Computed values

CaBi6O4(PO4)4 (space group P-1)
functional: DFT (r2SCAN)
static dielectric constant ε0: 29.8

Zn2TiO4 (space group P4322)
functional: DFT (r2SCAN)
static dielectric constant ε0: 22.5
observed: Zn2TiO4 (alloy, Fd-3m): static permittivity = 20 (dielectric resonator)

ringwoodite (Mg2SiO4)
functional: DFT (r2SCAN)
static dielectric constant ε0: 7.5
observed: Mg2SiO4 (forsterite, Pnma): static permittivity = 6.3 (at 1 MHz)

RbK2Cu3AsP (space group R3m)
functional: DFT (r2SCAN)
static dielectric constant ε0: 10.4

MgSb (space group Pbca)
functional: r2SCAN and r2SCAN+rVV10
static dielectric constant ε0: 18.4

rooseveltite (BiAsO4)
functional: DFT (r2SCAN)
static dielectric constant ε0: 42.4

MgS (space group R3m)
functional: r2SCAN+D3(BJ)-ATM
static dielectric constant ε0: 6.2
observed: MgS (rock salt, Fm-3m): static permittivity = 11

LuAgS2 (space group C2)
functional: DFT (PBEsol)
static dielectric constant ε0: 16.8